DFT results

hybrid DFT (HSE06) predicts that Sc(CN2)F [P4/mbm, #127] has an energy of formation of -1.6 eV/atom.
DFT (r2SCAN) gives Li5Pd4Zn2Ga7 [P-3m1, #164] an energy of formation of -0.4 eV/atom.
DFT (r2SCAN) gives Li3LaBi2 [P-3m1, #164] an energy of formation of -0.9 eV/atom.
DFT-PBE gives LiMgGe [P-62m] an energy of formation of -0.3 eV/atom.
DFT-PBE gives CaY2H6 [Immm, #71] an energy of formation of -0.6 eV/atom.
DFT (r2SCAN) predicts that MgAu2 [I4/mmm, #139] has an energy of formation of -0.5 eV/atom.
r²SCANh gives GaAl2P3 [P3m1, #156] an energy of formation of -0.7 eV/atom.
DFT (r2SCAN) gives TaNSe [Pmmn, #59] an energy of formation of -1.1 eV/atom.
DFT-PBE gives HfTa2V6 [Imma, #74] an energy of formation of -0.1 eV/atom.
DFT-PBE predicts that Cu2ZrGa [Fm-3m] has an energy of formation of -0.3 eV/atom.
DFT-PBEsol predicts that Zr3V4Ge4 [I4/mmm, #139] has an energy of formation of -0.6 eV/atom.
DFT (r2SCAN) gives LaSbF8 [P-1, #2] an energy of formation of -3.2 eV/atom.
In experiments on AgSbTe2 (Fm-3m), the formation enthalpy is -44.5 kJ/mol (298 K, EMF). r²SCAN+rVV10 gives AgSbTe2 [I-42d, #122] an energy of formation of 0.1 eV/atom.
MACE-MPA-0 (machine-learned potential) predicts that Hf2CB [R-3m, #166] has an energy of formation of -0.7 eV/atom.
In experiments on ZrCo (Pm-3m), the formation enthalpy is -71.6 kJ/mol (298 K, direct synthesis calorimetry). DFT (r2SCAN) gives B33 ZrCo (NM calculation) an energy of formation of -0.2 eV/atom.
MACE-MPA-0 (machine-learned potential) gives TiNbC2 [P-3m1, #164] an energy of formation of -0.3 eV/atom.